Simulation summary

crystal & space group & case & theory & cell volume per atom [Å^3/atom] & lab value \\
\hline
NiWO4 & P2/c & - & r2SCAN+U+rVV10 & 10.6 & volume = 10.65 Å³/atom (diffraction) \\
Hf4Zn2CN & P-3m1 & - & r²SCAN & 15.9 & - \\
rhombohedral Ni3 Pd3 S8 & R-3m & - & r²SCAN & 16.5 & - \\
Na3Y2ScSe6 & C2/m & - & r2SCAN+rVV10 & 24.3 & - \\
WRu3Al2 & P4/mmm & -1% biaxial strain in the (100) plane & HISS & 13.4 & - \\
monoclinic Hf2 Se4 Te6 Zr3 & Cm & -3% uniaxial strain along [100] & r2SCAN+D3(BJ) & 28.5 & - \\
orthorhombic Lu2 O5 Ti1 & Cmcm & - & GGA-PBEsol & 13.7 & - \\
tetragonal Lu3 Ni1 Rh2 & P4/mmm & - & r²SCAN & 18.2 & - \\